Computed values

BaSrO$_{2}$ [#166], Fe$_{Sr}$ center by r2SCAN with HSE06 band edges => trap level E$_{t}$ − E$_{v}$ (0/1+) 2.56 eV, trap depth E$_{c}$ − E$_{t}$ (0/1+) 1.44 eV
hexagonal strontium aluminate [#173], O$_{i}$ center by r2SCAN with HSE06 band edges (remark: further charges may be stable) => trap level E$_{t}$ − E$_{v}$ (1-/0) 2.50 eV, trap depth E$_{c}$ − E$_{t}$ (1-/0) 3.33 eV, trap level E$_{t}$ − E$_{v}$ (2-/1-) 2.99 eV, trap depth E$_{c}$ − E$_{t}$ (2-/1-) 2.84 eV
beryllium telluride [#216] by r²SCAN => C11 102 GPa, C12 38.5 GPa, C44 52.5 GPa; vs lab value: BeTe (F-43m): C11 = 89 GPa (film, Raman frequencies of folded acoustic phonons)
Cu$_{3}$(SeO$_{3}$)$_{2}$I$_{2}$ [#12] by r2SCAN+rVV10 => NN Se–O separation 1.67 Å, NN Cu–O separation 1.92 Å, NN Cu–I separation 2.56 Å
SrZnAl [#12] by r²SCAN => bare Drude plasma energy 3.91 eV, smallest principal Drude plasma energy ħω_p 3.10 eV, energy of the lowest-lying plasmon 11.53 eV, plasmonic quality factor −ε$_{1}$/ε$_{2}$ at 633 nm 0.04, solar absorptance of an opaque sample 41 %, visible transmittance T$_{vis}$ at a film thickness of 10 nm 22 %
Mo$_{2}$MnB$_{2}$ [#127], (100) facet, outermost layer half a layer of Mn, subsurface B by r²SCAN => change in distance of the outermost Mn atoms from the slab midplane on relaxation 0.12 Å
zinc iodate [#4] by r²SCAN (remark: signs depend on the cell's orientation) => NLO coefficient d22 7.67 pm/V, NLO coefficient d23 7.38 pm/V, NLO coefficient d16 6.32 pm/V, NLO coefficient d14 -0.06 pm/V
Rb4Th2(P2Se6)3 [P-1], As on Se's site, site 2i at 0.11 0.27 0.83 by HSE06 (remark: further charges may be stable) => trap level E$_{t}$ − E$_{v}$ (1-/1+) 1.01 eV, trap depth E$_{c}$ − E$_{t}$ (1-/1+) 1.32 eV
Na(110) [Im-3m] on MnBi(10-10) [P6$_{3}$/mmc] by r2SCAN+rVV10 => ideal work of separation 1.13 J m⁻², shortest interatomic distance across the interface 3.13 Å, work function of Na minus that of MnBi -1.52 eV
Co3Pt7 [C2/m] by r²SCAN => magnetization 0.72 T
Pd$_{3}$B [#182] by r²SCAN => modulus of elasticity in shear 49.1 GPa, modulus of elasticity in tension 135 GPa, Poisson's ratio ν 0.38, ρ$_{calc}$ 10.3 g cm⁻³, hydrostatic bulk modulus 184 GPa, universal anisotropic index 0.10; vs lab value: Pd3B (Pnma): density = 10.925 g/cm³ (X-ray)
Y3Mn2Ru4 [P-1] by r²SCAN => NN Mn–Ru separation 2.63 Å, Mn–Mn nearest-neighbor distance 2.64 Å, Ru–Ru nearest-neighbor distance 2.64 Å, NN Y–Ru separation 3.06 Å
BaPbLa$_{2}$Ga$_{2}$O$_{8}$ [#4] by r²SCAN => modulus of elasticity in tension 118 GPa
TiSn$_{9}$O$_{20}$ [#12] by r²SCAN => static ε$_{r}$ 14.7
GeO$_{2}$(110) [P4$_{2}$/mnm]/CdZnTe$_{2}$(100) [P-4m2] [zincblende (110)] interface by r2SCAN+rVV10 with HSE06 band edges => VBO (GeO$_{2}$ − CdZnTe$_{2}$) -2.73 eV, CBO (GeO$_{2}$ − CdZnTe$_{2}$) -0.508 eV
MoTeSe on InSe by r2SCAN+rVV10 with HSE06 band edges => CBO (MoTeSe − InSe) -0.126 eV
RbPaPuO6 [Imma] by r²SCAN => absolute value of the spin moment μ$_{S}$ at the Pu site (SOC included) 1.88 μ_B
Sr$_{2}$Mn$_{2}$SnO$_{8}$ [#12], calculated at 300 K by r2SCAN+U => frequency ω at which the normalized cumulative κ$_{L}$ of 100 nm grains reaches 50% 87 cm-1, frequency ω at which the normalized cumulative κ$_{L}$ of 100 nm grains reaches 90% 261 cm-1
GdTa$_{3}$O$_{9}$ [#12], calculated at 300 K by r²SCAN => median free path of the heat carriers 27 nm, median velocity of the phonons responsible for heat conduction 2.8 km s⁻¹, median lifetime of the phonons responsible for heat conduction 8.6 ps
KClF$_{6}$ [#148] by r2SCAN shifted to the HSE06 gap => refractive index in the long-wavelength limit 1.81, electronic part of the relative permittivity (ε$_{el}$) 3.27, real part of the complex refractive index at 589 nm 1.88, zero-frequency electronic birefringence Δn(0) 0.021, Δn(589 nm) 0.019, ν$_{d}$ 16
C9H6N2O2S [P-1] by r2SCAN+rVV10 => hole effective mass at 5° from the a axis 2.2 m_e, m*$_{h}$ (18° off [01−1]) 13 m_e, m*$_{h}$ (10° off [011]) 33 m_e
LiBeBO$_{3}$ [#2] by r²SCAN => highest phonon frequency ω$_{max}$ 1508 cm-1, highest LO phonon frequency at Γ 1508 cm-1, DOS-weighted average phonon frequency ω$_{av}$ 605 cm-1, T$_{D}$ derived from the average phonon frequency 1160 K, largest phonon band gap 140 cm-1, E$_{ZPE}$ 112.4 meV per atom
Ba4Ag2O [P21/m] by r²SCAN => worst-axis ρ$_{0λ}$ 73.1 ×10⁻¹⁶ Ω m²
LaYIn4 [F-43m] by r²SCAN => PDOS(E$_{F}$) of lanthanum 5d orbitals per eV per atom of La 0.82, PDOS(E$_{F}$) of lanthanum 4f orbitals per eV per atom of La 0.052, PDOS(E$_{F}$) of yttrium 4d orbitals per eV per atom of Y 0.73, PDOS(E$_{F}$) of indium 5s orbitals per eV per atom of In 0.024, PDOS(E$_{F}$) of indium 5p orbitals per eV per atom of In 0.21